MnAs₂O₆ in P3̄1m, T/K = 600
functional: r2SCAN+U
κ_lat (a axis): 8.6 W/m·K
b-direction phonon thermal conductivity kph: 8.6 W/m·K
κL,c: 3.3 W/m·K

disodium peroxide (NaO) in P6₃/mmc
functional: SevenNet-l3i5 (machine-learned potential)
average volume per atom: 12.9 Å^3/atom
measured: NaO (P-62m): volume = 12.48 Å³/atom (diffraction)

SrAg2F6 in P21/m
functional: DFT-r2SCAN
me*: 12.00 m_e

ZrBi₆O₁₂ in R3̄
functional: DFT-r2SCAN
net magnetization: 0.10 μB/atom